Calculated properties

At the PBEsol level, Au2 Pt1 Ti1 (space group P4/mmm, no. 123) shows a volume of 16.1 Å³ per atom.
According to r2SCAN+U, Y2CoCrO6 (space group P21/c) has a volume of 10.6 Å³ per atom.
At the MACE-MPA-0+D3(BJ) (machine-learned potential) level, La1 Li1 Se2 (space group R-3m, no. 166) shows a volume of 24.8 Å³ per atom.
According to r2SCAN+rVV10, La1 Mn1 Te4 (space group P4/nmm, no. 129) has a volume of 32.4 Å³ per atom.
At the rigid-ion Morse (force field) level, spinel cobalt(II) chromite (space group Fd-3m, no. 227) (remark: not the ground state) shows a volume of 10.5 Å³ per atom. Experimentally, it has a volume of 10.34 Å³/atom (diffraction).
At the r2SCAN+rVV10 level, Nb2 Ta1 Te5 (space group C2/m, no. 12) shows a volume of 26.7 Å³ per atom.
According to HSE06, CaScAg2Pb2 (space group P-3m1) has a volume of 24.7 Å³ per atom.
According to r2SCAN+rVV10, Ca2 La1 Nb1 O6 (space group R3, no. 146) has a volume of 14.2 Å³ per atom.
At the r2SCAN+SOC level, VRh8 (space group I4/mmm) (at 3 GPa) shows a volume of 13.5 Å³ per atom.
According to r2SCAN, orthorhombic Ag3Sn ([010] axis strained uniaxially by -1.5%) has a volume of 18.7 Å³ per atom. Measurements on unstrained Ag3Sn (Pmmn) find a volume of 18.49 Å³/atom (diffraction).
According to r2SCAN, a random alloy of SrW0.1Mo0.9O4 (space group I41/a) has a volume of 14.6 Å³ per atom.
At the r2SCAN level, Cd4 S1 Se4 Zn1 (space group R3m, no. 160) shows a volume of 26.9 Å³ per atom.